First-principles data

Compound; Symmetry; System; Method; Remark; Result; experimental value
Mg2ZnN2; I4/mmm; at 300 K; r2SCAN; -; "κL,a 16 W/m·K; phonon thermal conductivity along b 16 W/m·K; lattice part of the thermal conductivity along c 21 W/m·K"; -
AlCuTeS; Cc; temperature: 600 K; r2SCAN; -; "lattice thermal conductivity κL 3.1 W/m·K; lattice contribution to thermal conductivity in the isotopically pure limit 3.2 W/m·K; phonon thermal conductivity for a grain size of 100 nm 1.7 W/m·K; phononic thermal diffusivity 1.7 mm²/s; isochoric volumetric heat capacity 1.80 MJ/(m³ K); heat-capacity-weighted anharmonic linewidth-to-frequency ratio in percent 5.7"; -
2H-MoTe2; P63/mmc; at 300 K; r2SCAN+rVV10; -; "lattice thermal conductivity κL 18 W/m·K; lattice contribution to thermal conductivity in the isotopically pure limit 19 W/m·K; phonon thermal conductivity for a grain size of 100 nm 8.9 W/m·K; phononic thermal diffusivity 12 mm²/s; isochoric volumetric heat capacity 1.53 MJ/(m³ K); heat-capacity-weighted anharmonic linewidth-to-frequency ratio in percent 0.39"; thermal conductivity = 19 W/(m K) (single crystal, in the basal plane, 300 K, beam-offset TDTR)
Cu2BeGeS4; I-42m; at 600 K; r2SCAN; -; "κL,a 4.1 W/m·K; phonon thermal conductivity along b 4.1 W/m·K; lattice part of the thermal conductivity along c 3.7 W/m·K"; -
orthorhombic CoMnGe; -; temperature: 600 K; r2SCAN; "metallic, and in good metals electrons carry most of the heat; by PBEsol, their part is 22 W/(m K) at 300 K; the lattice part leaves out scattering by electrons, so may be too high"; "lattice thermal conductivity κL 2.9 W/m·K; lattice contribution to thermal conductivity in the isotopically pure limit 2.9 W/m·K; phonon thermal conductivity for a grain size of 100 nm 2.4 W/m·K; phononic thermal diffusivity 0.93 mm²/s; isochoric volumetric heat capacity 3.12 MJ/(m³ K); heat-capacity-weighted anharmonic linewidth-to-frequency ratio in percent 2.6"; -
Zr2Pt2GaBi; I-42d; at 600 K; r2SCAN; -; "lattice thermal conductivity κL 4.3 W/m·K; lattice contribution to thermal conductivity in the isotopically pure limit 4.3 W/m·K; phonon thermal conductivity for a grain size of 100 nm 2.7 W/m·K; phononic thermal diffusivity 2.2 mm²/s; isochoric volumetric heat capacity 1.92 MJ/(m³ K); heat-capacity-weighted anharmonic linewidth-to-frequency ratio in percent 1.2"; -
SrYCuSe2S; Cmcm; at 300 K; r2SCAN; -; "lattice thermal conductivity κL 2.1 W/m·K; lattice contribution to thermal conductivity in the isotopically pure limit 2.1 W/m·K; phonon thermal conductivity for a grain size of 100 nm 1.6 W/m·K; phononic thermal diffusivity 1.2 mm²/s; isochoric volumetric heat capacity 1.70 MJ/(m³ K); heat-capacity-weighted anharmonic linewidth-to-frequency ratio in percent 3.5"; -
CaBiO5P; P-1; temperature: 600 K; r2SCAN; -; "κL,a 1.6 W/m·K; phonon thermal conductivity along b 1.4 W/m·K; lattice part of the thermal conductivity along c 1.6 W/m·K"; -